Crystal; Symmetry; System; Functional; Volume [Å3/atom]; experimental value
A-site-ordered perovskite PrCu₃Mn₄O₁₂; -; -; r²SCAN+U; 10; -
D019 Ti₃In; P6₃/mmc; +1% biaxial strain in the (0001) plane; MS2; 18; -
Cu₂ZnSnS₄; I4̄; -3.6% uniaxial strain along [110]; r2SCAN; 20; unstrained Cu2ZnSnS4 (I-4): volume 20.02 Å³/atom (293 K, diffraction)
L21 Ni₂HfAl; -; -; r²SCAN+rVV10; 14; -
CrZnSn₂O₆; R3; -; PBEsol; 11; -
C₁₂H₁₃B₂N; P1̄; -; r²SCAN+rVV10; 9; -
Li3AgSc4Se8; P-3m1; -; mBEEF; 21; -
CdIn₄I₆; P4/mnc; -; HSEsol; 35; volume 36.39 Å³/atom (diffraction)
Sr2GdRuO6; I4/m; -; r2SCAN; 14; -
Y₃Ir₂AgIn₃; P6̄2m; -; PET-OMat-S (machine-learned potential); 22; -
Pd₈Sn₃; C2/m; -; r2SCAN; 16; -
HfMo₃; Immm; -; r2SCAN; 17; -
LiAlSe₂; I4̄2d; -; rSCAN; 23; -
TbTiO₃Br; C2/m; -; HSE06; 16; -
Zn₅Se₄S; R3m; -; r2SCAN; 22; -
Cu3AsP; I4mm; -; r²SCAN+rVV10; 15; -
sillenite Bi₁₂TiO₂₀; -; -; revPBE; 17; volume 16.09 Å³/atom (293 K, diffraction)
Ta₂MoOs; Fm3̄m; +1.5% biaxial strain in the (111) plane; PET-OMat-S (machine-learned potential); 17; -
WMo₂S₂Se₄; Cm; +1.2% uniaxial strain along [010]; rVV10; 21; -
Ag₃MnPd₃O₈; C2/m; -; r2SCAN; 14; -
Mg4Ga3; P-3; -; r2SCAN; 20; -
LaCeVN₄; Cmcm; -; r2SCAN; 13; -
PbTe; P6₃/mmc; started as NiAs type; r2SCAN; 35; PbTe (Fm-3m): volume 33.90 Å³/atom (diffraction)
ScPt₅As; P4/mmm; -; PBEsol; 16; -